First-principles data

TiZr2C2 (space group Immm), +3% biaxial strain in the (001) plane, other dimensions held / HSE12 / calculated band gap: 0.00 eV
WCaRaBaO6 (space group F-43m, cubic) / DD-RSH-CAM / calculated band gap: 5.48 eV
Zr5Ni2Au intermetallic (space group P-4m2, tetragonal) / DFT-HSE06 / calculated band gap: 0.00 eV
Ba2RbIO6 (space group R-3, rhombohedral) / DFT-HSE06 / calculated band gap: 4.65 eV
C16H12F6N2O2Pd (space group P-1, triclinic) / r2SCAN+rVV10 / calculated band gap: 2.62 eV
Ag5In2F12 (space group C2/m) / DFT-HSE06 / calculated band gap: 1.68 eV
C5H5ON3 (space group P-1, triclinic) / DFT-HSE06 / calculated band gap: 3.71 eV
double perovskite MnCoSm2O6 / DFT-HSE06 (remark: 4f levels left out) / calculated band gap: 2.58 eV
orthorhombic AlLuO3 / DFT-HSE06 / calculated band gap: 7.78 eV
TaCdO3F (space group P21/m, monoclinic) / DFT-r2SCAN / calculated band gap: 4.35 eV
Cu3NbSe4 (copper niobium selenide) (space group I-42m, tetragonal) / DFT-PBEsol / calculated band gap: 0.15 eV; vs lab value: Cu3NbSe4 (P-43m): band gap = 2.14 eV (powder, optical absorption)
Fe2In3GaO9 (iron indium gallium oxide) (space group Cmcm, orthorhombic) / r2SCAN+U+rVV10 / calculated band gap: 2.18 eV
LaTiTaIr2 intermetallic (space group I-4m2, tetragonal) / DFT-r2SCAN / calculated band gap: 0.00 eV
NbKSI4 (space group C2, monoclinic) / DFT-HSE06 / calculated band gap: 1.88 eV
C10H18BaN2O18 (space group C2/m) / r2SCAN+rVV10 / calculated band gap: 3.55 eV
HfZrTi2S4Se4 (space group C2/m), at 4 GPa / HSE06+D3(BJ) (remark: doubtful: the k-points may have missed a band edge, or a crossing of bands) / calculated band gap: 0.20 eV